Simulation summary

With PBEsol, we obtain for ScNbC2 (space group No. 166) a volume of 11.5 Å³/atom.

Calculations on Mn3Co2 (space group No. 166) with r2SCAN yield a volume of 12.3 Å³/atom.

Calculations on Sc2FeSi2 (space group No. 12) with r2SCAN yield a volume of 16.5 Å³/atom.

Calculations on olivine MgMnSiO4 with r²SCAN+U yield a volume of 11.1 Å³/atom.

Calculations on Zr4CoN2 (space group No. 63) with r2SCAN yield a volume of 15.0 Å³/atom.

Calculations on Sr2LaMg9 (space group No. 166) with r2SCAN yield a volume of 28.8 Å³/atom.

With r2SCAN, we obtain for Ag3NbS2Te2 (space group No. 5) a volume of 27.4 Å³/atom.

As measured, Ni3B (Pnma) has a volume of 9.48 Å³/atom (293 K, diffraction). With r2SCAN, we obtain for Ni3B (space group No. 82) a volume of 9.1 Å³/atom.

With r2SCAN, we obtain for Au2CdSnS4 (space group No. 121) a volume of 24.1 Å³/atom.

Measurements on CuAlS2 (I-42d) find a volume of 18.57 Å³/atom (diffraction). With HSE06, we obtain for chalcopyrite CuAlS2 (space group I-42d) a volume of 18.6 Å³/atom.

With r²SCAN+rVV10, we obtain for AlTiS3 (space group R32) a volume of 17.8 Å³/atom.

Calculations on BiSe2 (space group No. 72) with r2SCAN yield a volume of 28.2 Å³/atom.

Calculations on La5Ge3 (space group No. 193) with AM05 yield a volume of 29.2 Å³/atom.

With r²SCAN+rVV10, we obtain for Rb2Li2ZrSe4 (space group No. 12) a volume of 25.3 Å³/atom.

Calculations on CsRb3Cu2Sn2 (space group Pm) with PBEsol yield a volume of 38.3 Å³/atom.

Calculations on C13H13FO4S (space group No. 2) with r²SCAN+rVV10 yield a volume of 9.7 Å³/atom.

With r2SCAN, we obtain for La3Ni2Ge7 (space group Cmmm) a volume of 20.1 Å³/atom.

With r2SCAN, we obtain for CaPaSb2 (space group No. 123) a volume of 31.1 Å³/atom.

When AgTlTe (Pnma) is measured, the volume is 27.44 Å³/atom (diffraction). Calculations on AgTlTe (space group No. 129) with r2SCAN yield a volume of 29.7 Å³/atom.

With r2SCAN, we obtain for NaBiSn2O6 (space group No. 123) a volume of 13.1 Å³/atom.

Measurements on SiO2 (P3121) at ambient pressure find a volume of 12.58 Å³/atom (diffraction). Calculations on SiO2 (space group No. 155) (pressurized to 20 GPa) with OFR2 yield a volume of 11.7 Å³/atom.

With r2SCAN, we obtain for SbRh3 (space group No. 221) a volume of 15.1 Å³/atom.

With r2SCAN, we obtain for BaZn (space group Pm-3m) a volume of 34.0 Å³/atom.

With r2SCAN, we obtain for ScZrCoCu (space group No. 216) a volume of 16.6 Å³/atom.